DFT results

CaMg2Bi2 (space group P-3m1), 300 K
functional: r2SCAN+rVV10
median mean free path of heat-carrying phonons: 63 nm
median phonon group velocity (heat-carrying modes): 1.7 km s⁻¹
median heat-carrier lifetime: 38 ps

Sr6SnO8 (space group Fm-3m), 300 K
functional: DFT (r2SCAN)
lattice component of thermal conductivity (κl): 5.4 W m⁻¹ K⁻¹
isotopically pure lattice thermal conductivity: 5.4 W m⁻¹ K⁻¹
κph with boundary scattering for 100 nm grains: 3.3 W m⁻¹ K⁻¹
thermal diffusivity α (lattice only): 2.6 mm²/s
heat capacity at constant volume (Cv): 2.07 MJ/(m³ K)
heat-capacity-weighted phonon–phonon linewidth in per cent of frequency: 2.6

Rb3AsSe4 (space group I-43m)
functional: DFT (LDA)
formation energy: -0.8 eV atom⁻¹

YNiZn2 (space group Cmcm)
functional: DFT (r2SCAN)
shear modulus μ: 31.4 GPa
modulus of elasticity: 84.5 GPa
Poisson's coefficient ν: 0.35
crystallographic density Dx: 6.63 g/cc
incompressibility K: 90.6 GPa
A^U: 0.34

Ca2Ni2O5 (space group P4/mmm)
functional: hybrid DFT (HSE06)
remark: doubtful
calculated Eg (direct): 0.961 eV

C2H7GdO8S (space group P-1)
functional: r2SCAN+rVV10
C 2p PDOS per atom integrated over occupied states: 2.4
occupied C 2p band centre relative to the VBM: -4.16 eV
O 2p PDOS per atom integrated over occupied states: 4.8
occupied O 2p band centre relative to the VBM: -2.88 eV
S 3p PDOS per atom integrated over occupied states: 1.2
occupied S 3p band centre relative to the VBM: -5.83 eV

CsI4 (space group P21/c), (001) surface, ending in CsI over I, from the bulk band edges
functional: hybrid DFT (HSE06)
surface ionisation energy: 5.8 eV

MgRhF5 (space group C2/c)
functional: DFT (r2SCAN)
volume: 13 Å³/atom

Ca2Rh4IrB4 (space group Fmmm)
functional: DFT (r2SCAN)
average QTAIM atomic volume of Ca: 12.7 Å^3
average QTAIM atomic volume of Rh: 17.0 Å^3
average QTAIM atomic volume of Ir: 20.9 Å^3
average QTAIM atomic volume of B: 8.8 Å^3

BaFeO3 (space group P6_3/mmc)
functional: r2SCAN+U
plasma frequency: 0.43 eV
rms electron group velocity at EF: 1.37 ×10⁵ m/s
ρλ: 383 ×10⁻¹⁶ Ω m²
min. plasma freq.: 0.11 eV
largest intraband plasma frequency: 0.52 eV
resistivity × MFP along the best axis: 264 ×10⁻¹⁶ Ω m²

m-hafnium dioxide, ε_[001] = +3%, uniaxial
functional: DFT (r2SCAN)
remark: without LO-TO splitting
highest optical phonon frequency at Γ: 780 cm^-1
experimental value: unstrained HfO2 (P21/c): highest zone-centre phonon = 773 cm⁻¹ (Raman scattering)

KNi3(PO4)(P2O7) (space group P2_1/c)
functional: r2SCAN+U shifted to the HSE06 gap
direct absorption onset at α = 1 μm⁻¹: 5.46 eV
calculated energy difference ΔE (absorption onset minus band gap): 0.05 eV
direct absorption onset at α = 10 μm⁻¹: 5.82 eV
direct optical absorption coefficient α at λ = 589 nm: 0.00 per μm
ideal solar cell efficiency for a 0.5 μm thick absorber with direct absorption only: 0.0 %